Computed values

When Ti<sub>2</sub>WAl<sub>3</sub> (space group R-3m, No. 166) is calculated with SevenNet-l3i5 (machine-learned potential), the lowest optical phonon frequency at Γ (imaginary shown as negative) is 31.64 cm⁻¹. When Ba<sub>2</sub>TaSnO<sub>6</sub> (space group P4/mmm, No. 123) is calculated with r2SCAN, the lowest optical phonon frequency at Γ (imaginary shown as negative) is 64.15 cm⁻¹. When Zn2Al (space group Cmmm) is calculated with PBEsol, the lowest optical phonon frequency at Γ (imaginary shown as negative) is 92.78 cm⁻¹. When LaInO3 (space group P63/mmc) (-1% uniaxial strain along [11-20]) is calculated with PBEsol, the lowest optical phonon frequency at Γ (imaginary shown as negative) is 67.87 cm⁻¹, the ⟨ε<sub>∞</sub>⟩ is 4.607 and the direction-averaged n(0) is 2.146. We ran r2SCAN on CaSn<sub>2</sub>Sb (space group P4/mmm, No. 123) (under biaxial strain of -1.5% in the (001) plane) and found that its lowest optical phonon frequency at Γ (imaginary shown as negative) is 45.43 cm⁻¹. We ran PBEsol on V4Ge3Sn (space group R3m) and found that its lowest optical phonon frequency at Γ (imaginary shown as negative) is -27.06 cm⁻¹. When Si<sub>2</sub>CN<sub>4</sub> (space group Aea2, No. 41) (under biaxial strain of -0.5% in the (001) plane) is calculated with PBEsol, the lowest optical phonon frequency at Γ (imaginary shown as negative) is 82.92 cm⁻¹, the ⟨ε<sub>∞</sub>⟩ is 3.564 and the direction-averaged n(0) is 1.888. We ran PBEsol0 on NaIn<sub>4</sub>I<sub>5</sub> (space group R-3m, No. 166) and found that its lowest optical phonon frequency at Γ (imaginary shown as negative) is 24.88 cm⁻¹. When AgAu<sub>5</sub>Zn<sub>2</sub> (space group I4/mmm, No. 139) is calculated with PET-MAD-S 1.6 (machine-learned potential), the lowest optical phonon frequency at Γ (imaginary shown as negative) is 27.79 cm⁻¹. We ran r²SCAN+D3(BJ) on BCl (space group P4<sub>2</sub>/nmc, No. 137) (under 1 GPa pressure) and found that its lowest optical phonon frequency at Γ (imaginary shown as negative) is 31.58 cm⁻¹. We ran PBEsol on Zn<sub>2</sub>Ga<sub>3</sub>AlO<sub>8</sub> (space group R-3m, No. 166) (+3% biaxial strain parallel to (0001), zero out-of-plane strain) and found that its lowest optical phonon frequency at Γ (imaginary shown as negative) is 128.1 cm⁻¹, its ⟨ε<sub>∞</sub>⟩ is 4.213, its direction-averaged n(0) is 2.052 and its signed birefringence (n<sub>ε</sub> − n<sub>ω</sub>) is -0.042. When TiMo<sub>2</sub>S<sub>5</sub>Se (space group P3m1, No. 156) is calculated with GFN1-xTB (tight binding) (remark: doubtful: it relaxed to a cell whose proportions differ from the given one's by over 8%), the lowest optical phonon frequency at Γ (imaginary shown as negative) is 18.51 cm⁻¹. When NiCoO<sub>2</sub> (space group R-3m, No. 166) (keeping the PtCoO<sub>2</sub> lattice) is calculated with CHGNet 0.3.0 (machine-learned potential), the lowest optical phonon frequency at Γ (imaginary shown as negative) is 102.6 cm⁻¹. We ran r2SCAN on Ti<sub>4</sub>CoAg (space group P4/mmm, No. 123) and found that its lowest optical phonon frequency at Γ (imaginary shown as negative) is 95.15 cm⁻¹. When Sr<sub>2</sub>Pt<sub>2</sub>GaGe (space group P4mm, No. 99) is calculated with SevenNet-l3i5 (machine-learned potential) (remark: doubtful: it relaxed to a cell whose proportions differ from the given one's by over 8%), the lowest optical phonon frequency at Γ (imaginary shown as negative) is 54.42 cm⁻¹. We ran PBEsol on LaRhGe<sub>3</sub> (space group I4mm, No. 107) and found that its lowest optical phonon frequency at Γ (imaginary shown as negative) is 103.3 cm⁻¹. We ran PBEsol on beta-Lu<sub>2</sub>Si<sub>2</sub>O<sub>7</sub> (+3% biaxial strain parallel to (100), zero out-of-plane strain) and found that its lowest optical phonon frequency at Γ (imaginary shown as negative) is 89.41 cm⁻¹, its ⟨ε<sub>∞</sub>⟩ is 3.301 and its direction-averaged n(0) is 1.817. Experimentally, Lu2Si2O7 (C2/m) has a refractive index of 1.74 (Ce-doped). We ran HSE06 on BaIn<sub>2</sub>PbCl<sub>6</sub> (space group R3, No. 146) (keeping the SrIn<sub>2</sub>PbCl<sub>6</sub> lattice) and found that its lowest optical phonon frequency at Γ (imaginary shown as negative) is 39.84 cm⁻¹. We ran HSE06 on IrCuZnGa (space group I-4m2, No. 119) and found that its lowest optical phonon frequency at Γ (imaginary shown as negative) is 86.77 cm⁻¹. We ran r2SCAN on InS (space group Pnnm) and found that its lowest optical phonon frequency at Γ (imaginary shown as negative) is 41.43 cm⁻¹, its ⟨ε<sub>∞</sub>⟩ is 7.828 and its direction-averaged n(0) is 2.798. When Ti<sub>4</sub>Ru<sub>3</sub>Cu (space group Pmmm, No. 47) is calculated with PET-OMat-S (machine-learned potential), the lowest optical phonon frequency at Γ (imaginary shown as negative) is 75.79 cm⁻¹. We ran rVV10 on LaSc<sub>2</sub>H<sub>3</sub>At<sub>6</sub> (space group Cm, No. 8) (keeping the LaSc<sub>2</sub>F<sub>3</sub>At<sub>6</sub> lattice) and found that its lowest optical phonon frequency at Γ (imaginary shown as negative) is -68.90 cm⁻¹. When C<sub>16</sub>H<sub>22</sub>S<sub>8</sub> (space group P-1, No. 2) is calculated with r²SCAN+D3(BJ), the lowest optical phonon frequency at Γ (imaginary shown as negative) is 36.17 cm⁻¹. We ran r2SCAN on HfSiO4 (space group I41/amd) (+1.5% shear strain between [110] and [001]) and found that its lowest optical phonon frequency at Γ (imaginary shown as negative) is 146.0 cm⁻¹, its directionally averaged lattice thermal conductivity κ<sub>L</sub> at room temperature is 19.34 W/mK, its lattice thermal conductivity perpendicular to the c axis at room temperature is 18.72 W/mK, its κ<sub>L</sub>,c(300 K) is 20.60 W/mK and its Tr(κ<sub>L</sub>)/3 at room temperature with zero isotopic mass variance is 19.47 W/mK. In the lab, unstrained HfSiO4 (I41/amd) shows a thermal conductivity of 11 W/(m K) (polycrystal, 295 K).